Simulation summary

Al3CrS6 [R3], at 600 K by r2SCAN → median mean free path (MFP) of heat-conducting phonons 14 nm, thermal-conductivity-weighted median phonon group velocity 3.9 km s⁻¹, median phonon scattering time for heat-carrying modes 3.3 ps
MnP-type NiSi [Pnma, No. 62] by isotropic Eliashberg theory in r2SCAN → r2SCAN-based isotropic Migdal–Eliashberg critical temperature corrected for spin-orbit interaction where applicable 0.0 K
yttrium palladium germanide (YPdGe) [Imm2, No. 44] by r2SCAN → elastic modulus c44 48.4 GPa, elastic modulus c55 63.0 GPa, elastic modulus c66 45.7 GPa
BaSi₇N₁₀ [Pc, No. 7], hole carriers by HSE06 + spin-orbit coupling → peak thermoelectric power factor per relaxation time at room temperature 11 ×10¹⁰ W/(m K² s), peak thermoelectric power factor per relaxation time at 600 K 18 ×10¹⁰ W/(m K² s), peak thermoelectric power factor per relaxation time at 900 K 20 ×10¹⁰ W/(m K² s)
Ba3PS [P21/m] by r2SCAN+rVV10 → interstitial electron count per f.u. 0.32
cesium mercury gallium telluride (CsHg₂GaTe₄) [I222, No. 23], (001) slab, 9.4 Å film by PBEsol+D3 → surface ionisation energy 5.3 eV
α-Zr₂O(PO₄)₂ [C2/m, No. 12] by r2SCAN → hole effective mass along [010] 1.9 m₀, valence-band hole effective mass at an angle of 13° to a 8.7 m₀, mh* (13° from c*) 22 m₀
Mo (100)/LiCl (100) by r2SCAN+rVV10 → shortest interatomic distance across the interface 2.64 angstrom, interface dipole potential step ΔV 1.19 eV
silver aluminum sulfide (AgAlS₂) [R3̄m, No. 166] by PET-OMat-S (machine-learned potential) → atomic volume 20 A^3/atom [experimental value: AgAlS2 (P3m1): volume 18.14 Å³/atom (diffraction)]
strontium tantalum oxide (Sr₂Ta₂O₇) [Fd3̄m, No. 227] by r2SCAN → shear modulus 105 GPa, elastic modulus 260 GPa, Poisson's ratio 0.24, mass per unit volume 7.16 g/cc, bulk modulus under hydrostatic loading 168 GPa, AU 0.15
francium potassium chloride (Fr₄KCl₅) [Immm, No. 71] by r2SCAN+rVV10 → ΔHf -2.2 eV/atom
BaLa2Ir [R-3m], +1% biaxial strain in the (0001) plane by r2SCAN → unit-cell edge length a 4.335 angstrom, cell parameter along the c axis 30.95 angstrom, mass per unit volume 6.008 g/cc, average nearest-neighbor distance 3.252 angstrom, distance from iridium to the closest atom in its first coordination shell 2.891 angstrom, longest Ir bond length in the first coordination shell 2.891 angstrom
sodium bismuth magnesium oxide (Na₃BiMg₂O₆) [C2/m, No. 12] by r2SCAN → electron band mass 0.50 m₀
Rb₂SnBr₅Cl [I4mm, No. 107] by r2SCAN+rVV10 → energy above the convex hull 3 meV/atom, E_coh 3.01 eV/atom, mass per unit volume 4.15 g/cc, formation energy with SOC -1.465 eV/atom
cubic ZnZrF₆ by r2SCAN → K0 90 GPa
Ca₂BN₂F [Pnma, No. 62], (210) slab, N termination above F, from the bulk band edges by HSE06 → surface EA 0.8 eV
Na2Ti3O7-type Li₂Ti₃O₇ by HSE06 → computed smallest direct gap 4.86 eV
Y₂Ti₄Si₃N₃ [C2/c, No. 15] by r2SCAN → worst-axis resistivity scaling figure of merit ρ0 × λ 35.8 ×10⁻¹⁶ Ω m²
intermetallic TaTi₃Mo₄ [Pmmm, No. 47] by PET-OMat-S (machine-learned potential) → minimum optical phonon frequency ω_min at the Γ point (imaginary modes negative) 74.91 cm⁻¹
Fe2NbS3 [P21/m] by r2SCAN+rVV10 → ΔHf -0.7 eV/atom
intermetallic TmRuZn [Pnma, No. 62] by r2SCAN → ΔHf -0.4 eV/atom
C6H4F8N2P4 [P-1] by r2SCAN+rVV10 → ΔHf -1.1 eV/atom
yttrium ruthenium boride (YRu₂B₂) [I4/mmm, No. 139] by r2SCAN → electronic DOS at the Fermi energy 0.37 per eV per atom
yttrium gold oxide (YAuO) [P4/nmm, No. 129], (100) slab, 9.5 Å film by HISS+SOC → surface EA 3.5 eV